formula, space group, functional, result, experiment
AgBiSeS, "P6_3mc, #186", r2SCAN+rVV10, Vzz(Se) -0.92 ×10²¹ V/m²; asymmetry parameter η of the Se EFG tensor 0.00; Vzz(S) -0.061 ×10²¹ V/m²; asymmetry parameter η of the S EFG tensor 0.00; magnitude of e²qQ/h at the S site 0.102 MHz; highest S NQR frequency 0.051 MHz, -
half-Heusler ZrIrSb, -, DFT-PBEsol, computed VBM–CBM gap 1.42 eV, optical gap = 1.9 eV (diffuse reflectance)